First-principles data

Cr2SiO4 (space group Fddd, orthorhombic) / r2SCAN / spin moment of Cr: 2.88 μB
spinel HgCr2Se4 / LAK / spin moment of Cr: 3.00 μB [experimental value: ordered moment = 3 μB (for Cr, 2 K, saturation magnetization per Cr ion)]
Cr3Ir (space group Pm-3n) / OFR2 / spin moment of Cr: 1.32 μB
rutile-type CrO2 / r2SCAN / spin moment of Cr: 1.83 μB
CuCrO2 (space group R-3m, rhombohedral) / MS2 / spin moment of Cr: 2.35 μB [experimental value: ordered moment = 2.8 μB (single crystal, for Cr, 5 K, neutron diffraction)]